DFT (r2SCAN) run on La2CoIr4P3 (P-4m2) finished: plasma frequency = 2.47 eV, root-mean-square Fermi velocity = 2.94 ×10⁵ m/s, bulk resistivity × electron mean free path = 27.4 ×10⁻¹⁶ Ω m², minimum unscreened plasma frequency = 1.40 eV, max. plasma freq. = 2.86 eV, ρ_0λ along the best axis = 21.2 ×10⁻¹⁶ Ω m²
r²SCAN+rVV10 run on NbTiS2Se2 (R3m, #160), at 3 GPa finished: a = 3.374 Å, cell parameter along the c axis = 35.77 Å, ρ = 5.126 g/cm^3, mean distance to the closest neighbouring atom = 2.482 Å, ⟨d⟩ from the Ti site to its 6 NNs = 2.487 Å
DFT (r2SCAN) run on Mg2PtBi (P4/mmm) finished: bulk modulus K = 64 GPa
DFT (r2SCAN) run on Zr2Ni3PdIn2 (P-4m2, #115) finished: calculated band gap E_g = 0.00 eV
HSE06 + spin-orbit coupling run on Si1−xGex (x = 0.65625)/Si0.71875Ge0.15625Sn0.125 heterostructure on Ge(001) finished: conduction-band edge of Si0.71875Ge0.15625Sn0.125 above that of Si0.34375Ge0.65625 = -0.174 eV, valence-band edge of Si0.34375Ge0.65625 above that of Si0.71875Ge0.15625Sn0.125 = 0.140 eV, calculated E_g(Si0.34375Ge0.65625) = 0.737 eV, calculated E_g(Si0.71875Ge0.15625Sn0.125) = 0.703 eV
DFT-PBEsol run on CoIr3Ga4 (Im-3m, #229) finished: magnetic moment per atom = 0.05 Bohr magnetons per atom
DFT (r2SCAN) run on BaSrIrMg (R3m, #160), -1.2% biaxial strain in the (0001) plane finished: volume per atom = 36.9 A^3/atom
DFT (r2SCAN) run on ErMnCo (Imma, #74) (remark: 4f moments left out) finished: largest site-resolved magnetic moment = 3.27 Bohr magnetons, volume magnetization μ_0M = 0.94 T, modulus of the electron spin polarization P(E_F) = 56 %, energy by which FM order is favored over the best competing order = 42 meV per magnetic atom
HSE06 + spin-orbit coupling run on Cu2Ga2Te3Se (C2, #5) finished: n_i(600 K) = 1.3e+14 per cm³, n_i(900 K) = 1.7e+16 per cm³
r²SCAN+rVV10 run on Sr6As3N (P2_1/c, #14) finished: volume per atom = 30.3 A^3/atom
r²SCAN+rVV10 run on γ-PdCl2, sheet, 2 layers finished: valence band maximum below the vacuum level = 6.64 eV
r²SCAN+U run on Ca5Co2Sc2O12 (C2, #5) finished: number of 3d electrons per cobalt atom in filled states = 6.9, Co 3d-band center vs. VBM (occupied states) = -3.42 eV, number of 3d electrons per scandium atom in filled states = 1.3, Sc 3d-band center vs. VBM (occupied states) = -2.34 eV, number of 2p electrons per oxygen atom in filled states = 5.1, O 2p-band center vs. VBM (occupied states) = -1.94 eV
DFT (r2SCAN) run on Ti2Pd2GeSi (R3m, #160) finished: volume per atom = 16.9 A^3/atom
DFT (r2SCAN) run on BeCN2 (I-42d, #122) (remark: signs depend on the cell's orientation) finished: electronic contribution to the Pockels coefficient r41 = -0.06 pm/V, electronic contribution to the Pockels coefficient r63 = -0.10 pm/V
PET-OMat-S+D3(BJ) (machine-learned potential) run on Na2AgCl3 (Immm, #71), -2% biaxial strain in the (001) plane finished: lowest Γ-point phonon frequency excluding acoustic modes (imaginary reported as negative) = 58.10 1/cm
DFT (r2SCAN) run on BaNiGe (C2/m) finished: imaginary part of the interband dielectric function at 3 eV = 7.9, imaginary part of the interband dielectric function at 5 eV = 6.0
DFT (r2SCAN) run on Ag3PO4(10-1) (C2/c, #15), outermost layer half a plane of Ag, subsurface O finished: half the trace of the surface stress tensor (tensile positive) = 0.1 N/m
DFT (r2SCAN) run on TmAu3 (Pmmn, #59) finished: spectral extent of optical hyperbolicity = 0.00 eV, mean imaginary dielectric constant ε₂ due to interband transitions at wavelengths of 800 to 2500 nm = 41
DFT (r2SCAN) run on body-centered tetragonal ErRh4B4 finished: real part of the dielectric function at 633 nm = 3.8, dielectric loss factor ε″ at 633 nm wavelength = 21
DFT (r2SCAN) run on LaFeIn (C2/m) finished: formation energy from the elements = -0.21 eV atom⁻¹
HSE06 + spin-orbit coupling run on ZnSiO3 (Ibam, #72), electrons finished: Seebeck coefficient S at T = 600 K and doping concentration 1e+18 cm⁻³ = -479 μV K⁻¹, Seebeck coefficient S at T = 600 K and doping concentration 1e+19 cm⁻³ = -284 μV K⁻¹, Seebeck coefficient S at T = 600 K and doping concentration 1e+20 cm⁻³ = -114 μV K⁻¹
r²SCAN+rVV10 run on LiGaBr4 (P2_1/c, #14) finished: mean Li on-site force constant = 20 N/m, mean Ga on-site force constant = 197 N/m, mean Br on-site force constant = 77 N/m
r²SCAN+rVV10 run on RaPb3Cl8 (Pm-3m, #221) finished: zz component of the Ra electric-field-gradient tensor in its principal axis system = 0.00 ×10²¹ V/m², zz component of the Pb electric-field-gradient tensor in its principal axis system = -2.27 ×10²¹ V/m², asymmetry parameter of the electric field gradient at Pb = 0.00, zz component of the Cl electric-field-gradient tensor in its principal axis system = -3.96 ×10²¹ V/m², asymmetry parameter of the electric field gradient at Cl = 0.00, magnitude of the Cl quadrupole coupling constant = 7.83 MHz
DFT (r2SCAN) run on CsPm(SeO4)2 (P-3, #147) finished: number of 5p electrons per cesium atom in filled states = 6.0, Cs 5p-band center vs. VBM (occupied states) = -5.21 eV, number of 5d electrons per promethium atom in filled states = 1.1, Pm 5d-band center vs. VBM (occupied states) = -3.02 eV, number of 4p electrons per selenium atom in filled states = 1.4, Se 4p-band center vs. VBM (occupied states) = -4.96 eV
DFT (r2SCAN) run on LaNi2 (I4_1/amd, #141) finished: average atomic basin volume of lanthanum from Bader analysis = 21.6 Å³, average atomic basin volume of nickel from Bader analysis = 17.7 Å³
r²SCAN+rVV10 with HSE06 band edges run on Sc2O3(100)/HfO2(001) [Pbca] interface finished: valence-band edge of Sc2O3 above that of HfO2 = 0.587 eV, conduction-band edge of Sc2O3 above that of HfO2 = 0.263 eV
r²SCAN + spin-orbit coupling run on SrAgSeF (P4/nmm), holes finished: peak relaxation-time-normalized power factor at room temperature = 9.4 ×10¹⁰ W/(m K² s), peak relaxation-time-normalized power factor at 600 K = 25 ×10¹⁰ W/(m K² s), peak relaxation-time-normalized power factor at 900 K = 38 ×10¹⁰ W/(m K² s)
DFT (LDA) run on rhombohedral BaTiO3 (R3m) finished: ε_∞ (isotropic average) = 5.843, isotropically averaged refractive index n(λ → ∞) = 2.417, optical anisotropy Δn (n_e − n_o) = -0.122 [observed: BaTiO3 (P4mm): electronic permittivity 5.8 (square of refractive index), refractive index 2.39 (single crystal, wavelength not explicitly stated), size of the birefringence 0.064 (single crystal, at 600 nm)]
DFT (LDA) run on LiN3 (C2/m, #12) finished: a = 5.314 Å, b lattice parameter = 3.206 Å, cell parameter along the c axis = 4.692 Å, interaxial angle β = 102.64 deg [observed: a = 5.627, b = 3.319, c = 4.979 Å (on the paper's own axes)]
DD-RSH-CAM run on BaAgSF (P4/nmm, #129), K on the Ba site finished: transition level ε(0/−) measured from the VBM = 0.07 eV, transition level ε(0/−) measured down from the CBM = 3.28 eV
hybrid DFT (HSE06) run on Ca3SeC3 (P-6m2), -1% biaxial strain in the (0001) plane finished: calculated band gap E_g = 1.93 eV
hybrid DFT (HSE06) run on Cd3In2GaP3Se3 (Cm, #8), +1.6% biaxial strain in the (010) plane, other dimensions held finished: mean distance to the closest neighbouring atom = 2.537 Å, min. P–1NN distance = 2.412 Å, distance from P to its farthest first-shell neighbor = 2.604 Å